compound, symmetry, system, theory, remark, result, lab value
Ba3MgSi2, "Ibam, orthorhombic", -, r²SCAN, -, electron mass (along c) 0.24 m_e; electron mass (along a) 0.25 m_e; electron mass (along b) 1.1 m_e, -
"NbRh3(110)/CaS(100), coincidence cell 2", -, -, r2SCAN+rVV10, this method failed a lab check: work of separation, work of separation 1.50 J/m², -
Y6ScZn2, "C2/m, monoclinic", -, r²SCAN, -, mean Bader charge (Y) 0.52 e; mean Bader charge (Sc) 1.13 e; mean Bader charge (Zn) -1.94 e, -
SiO2, "C2, monoclinic", -2.4% biaxial strain in the (010) plane, HSE06, without LO-TO splitting, highest zone-center phonon 1241 cm⁻¹, unstrained SiO2 (P42/mnm): highest zone-centre phonon = 966.2 cm⁻¹ (Raman)
CrSeBr, "C2/m, monoclinic", on the lattice of CrTeBr, HSE06, doubtful, hole mass (harmonic mean over directions) 1.605 m_e, -
BaCa3Pt, "Pm-3m, cubic", -, r²SCAN, -, interband ε2 (0.5 eV) 27; interband ε2 (0.75 eV) 23; interband ε2 (1 eV) 18; interband ε2 (1.25 eV) 18; interband ε2 (1.5 eV) 20; interband ε2 (2 eV) 9.6, -
CoNi7, "Fm-3m, cubic", -, HISS, -, volume 11.3 Å³ per atom, -
Cu2CdSiSe2Te2, C2, "-3% uniaxial strain along [001], other dimensions held", PBEsol, -, computed smallest direct gap 0.421 eV, -
Pt2InSn, "P-6m2, hexagonal", -, r²SCAN, -, plasma frequency 7.34 eV; rms Fermi velocity 11.1 ×10⁵ m/s; resistivity times mean free path 10.3 ×10⁻¹⁶ Ω m²; lowest plasma frequency 5.37 eV; highest plasma frequency 8.15 eV; resistivity times mean free path along best axis 8.50 ×10⁻¹⁶ Ω m², -
Rb2KAlAs2, "Ibam, orthorhombic", -, HSE06, -, computed band gap 1.33 eV, -
(111)-oriented BaGe6 surface, "Cmcm, orthorhombic", -, r²SCAN, -, surface energy 0.53 J/m², -
rhombohedral YOF, "R-3m, rhombohedral", "native Y interstitial, in the growth that favours it most", r2SCAN with HSE06 band edges, further charges may be stable, formation energy with Fermi level in mid gap 1.01 eV, -
wurtzite CdTe, -, native Te interstitial, r2SCAN+rVV10 with HSE06 band edges, -, zero phonon line (electron capture at charge +1) 1.24 eV; relaxation energy (electron capture at charge +1) 0.22 eV; emission peak if radiative (electron capture at charge +1) 1.02 eV; emission width at 300 K (electron capture at charge +1) 0.25 eV, -
C28H37N3O9, "P1, triclinic", -, r2SCAN+rVV10 shifted to the HSE06 gap, -, refractive index at long wavelengths 1.72; electronic permittivity 2.94; refractive index at 589 nm 1.76; birefringence at long wavelengths 0.258; birefringence at 589 nm 0.298; Abbe number 18, -
Li3Tl2Br5, "C2/m, monoclinic", "neutral Br vacancy defect (site 3 of 3), 30-atom cell", r2SCAN+rVV10, -, net spin moment of the cell 1 μB; largest spin moment on one atom 0.099 μB, -
La3Fe2Si7, "Cmmm, orthorhombic", -, r²SCAN, -, magnetic moment 0.00 μB per atom, -